Computed values

LiAgSO$_4$ (I$\bar{4}$) by MS0 -> calculated smallest direct gap 3.624 eV
BeZnSeTe (Pmm2), +3.6% uniaxial strain along [001], other dimensions held by r2SCAN -> calculated smallest direct gap 1.851 eV
K$_4$Ag$_3$AuZr$_2$S$_8$ (C2), +1.6% uniaxial strain along [001], other dimensions held by HSE06 -> calculated smallest direct gap 2.587 eV
C$_{10}$H$_8$N$_2$S$_2$ (P2$_1$/c), at 4 GPa by rVV10 -> calculated smallest direct gap 2.326 eV
corundum-type Mg4Ta2O9 (P-3c1), -1.5% biaxial strain in the (0001) plane by B3LYP -> calculated smallest direct gap 6.422 eV
Ba2ZnBi2 (Ibam), +2.4% uniaxial strain along [010] by PBEsol+D3 -> calculated smallest direct gap 0.429 eV
BaCdB$_2$O$_5$ (C2), on the lattice of BaMgB2O5 by r2SCAN -> calculated smallest direct gap 3.825 eV
GaAlB$_2$N$_4$ (R3m), +1% biaxial strain in the (0001) plane by r2SCAN50 -> calculated smallest direct gap 8.170 eV
MgO (P4$_2$/mnm) by optB88-vdW -> calculated smallest direct gap 3.565 eV [lab value: MgO (Fm-3m): band gap = 7.8 eV]
SrTe$_3$ (P$\bar{4}$2$_1$m) by GLLB-SC -> calculated smallest direct gap 1.585 eV
InAl3As4 (R3m) by GW (G0W0 from PBEsol) -> calculated smallest direct gap 1.732 eV
Al2 Cu4 Ga1 In1 S8 (Amm2, no. 38), ε = +2% along [100], all other strain components zero by LDA -> calculated smallest direct gap 0.508 eV